formula & symmetry & case & functional & result & measured \\
\hline
rhombohedral BiI3 & #148 & nanosheet, 3L & PET-MAD-S 1.6+D3(BJ) (machine-learned potential) & cleaving energy 0.2 J m⁻² & - \\
Li2OsNbO6 & #148 & - & r2SCAN & density 5.97 g cm⁻³; E_hull (compound itself excluded from the hull) 48 meV atom⁻¹; cohesive energy of the solid 5.58 eV atom⁻¹ & - \\
AgCuAl & #216 & - & LDA & calculated energy band gap 0.0 eV & - \\
tetragonal ZrOS & - & - & MACE-MPA-0 (machine-learned potential) & average volume per atom 14 Å^3/atom & ZrOS (P213): volume = 15.40 Å³/atom (diffraction) \\